Computed values

VMg₃N₂Se₂ in Cmcm, No. 63 by r²SCAN+rVV10 → V/N 15.4 Å3/atom
MgIr4B4 in P42/n by r2SCAN → V/N 12.6 Å3/atom
NpRhPr₂O₈ in P-1, No. 2 by r2SCAN → V/N 14.7 Å3/atom
Pb2SeTe in Imma by PET-OMAD-S (machine-learned potential) → V/N 31.0 Å3/atom
Au2PbSb in P4/mmm by PBEsol → V/N 23.7 Å3/atom
Ni2In-type CaH₂ in P6₃/mmc, No. 194, P63/mmc before relaxation by SevenNet-l3i5 (machine-learned potential) → V/N 11.2 Å3/atom; vs experimental value: CaH2 (Pnma): volume = 12.25 Å³/atom (150 K, diffraction)
HgCsNO₃Cl₂ in P6₃/mmc, No. 194, +0.5% isotropic strain within the (10-10) plane by r2SCAN → V/N 21.9 Å3/atom
Ga3PNSb in P3m1 by PBEsol → V/N 19.6 Å3/atom